Calculated properties

HSE06 gives cubic Pb3CdF8 (Pm-3m) a computed band-gap energy of 5.6 eV.

r2SCAN predicts that monoclinic Ti2V4Si3C3 (C2/c) has a computed band-gap energy of 0.0 eV.

r2SCAN predicts that RaHfO3 (Pm-3m) has a computed band-gap energy of 4.2 eV.

HSE06 predicts that orthorhombic Y2AlO4Cl (Pbcm) has a computed band-gap energy of 6.1 eV.

TASK gives trigonal NaLiTeF6 (P312) a computed band-gap energy of 4.8 eV.

r2SCAN predicts that monoclinic Ag2YAsO4 (P2/m) (remark: doubtful: the gap is so narrow that the bands may be crossed or inverted) has a computed band-gap energy of 0.1 eV.

Measurements on LiInTe2 (tetragonal, I-42d) find a band gap of 1.5 eV (direct). r2SCAN predicts that trigonal LiInTe2 (P3m1) has a computed band-gap energy of 0.7 eV.

HSE06 gives cubic TaRhCuGa (F-43m) a computed band-gap energy of 0.4 eV.

HSE06 gives hexagonal Cr2ZnB (P6_3/mmc) a computed band-gap energy of 0.0 eV.

r²SCAN+rVV10 predicts that BeSi2O5 (Ccc2) has a computed band-gap energy of 6.4 eV.

In experiments on Cs2TlAgBr6 (Fm-3m), the band gap is 0.95 eV. HSE06 predicts that double perovskite Cs2TlAgBr6 has a computed band-gap energy of 0.0 eV.

HSE06 predicts that orthorhombic KHSi2O5 (Pnma) has a computed band-gap energy of 7.0 eV.

Experiment gives unstrained LiNbO3 (R3c) an optical gap of 3.7 eV (298 K). LDA gives trigonal LiNbO3 (-1% equibiaxial strain in (0001)) a computed band-gap energy of 3.5 eV.

HSE06 gives cubic ZrZnGa (F-43m) a computed band-gap energy of 0.0 eV.

MS-PBEl gives Pt4AgTi5 (Pmmm) a computed band-gap energy of 0.0 eV.

HSE06 gives Y5CoSe4 (I4/m) a computed band-gap energy of 0.2 eV.

In the lab, unstrained CdGeP2 (chalcopyrite, I-42d) shows a band gap of 1.72 eV (298 K, direct). PBE0 gives chalcopyrite CdGeP2 (I-42d) (+0.5% biaxial strain in the (001) plane) a computed band-gap energy of 2.3 eV.

r2SCAN predicts that rhombohedral La2CoNiSe6 (R-3) has a computed band-gap energy of 0.0 eV.

HSE06 predicts that MgRh2In (P4/mmm) has a computed band-gap energy of 0.0 eV.

r2SCAN gives tetragonal CaCrIn5 (P4/mmm) a computed band-gap energy of 0.0 eV.

HSE06 gives CaPd2F6 (C2/c) a computed band-gap energy of 2.7 eV.

HSE06 predicts that triclinic W2O2(PO4)(P2O7) (P-1) has a computed band-gap energy of 0.9 eV.

When ZnCN2 (I-42d) is measured, the band gap is 4.32 eV (indirect gap). r²SCANh gives ZnCN2 (I-42d) a computed band-gap energy of 4.7 eV.

r2SCAN gives orthorhombic Mg5Y (Cmmm) a computed band-gap energy of 0.0 eV.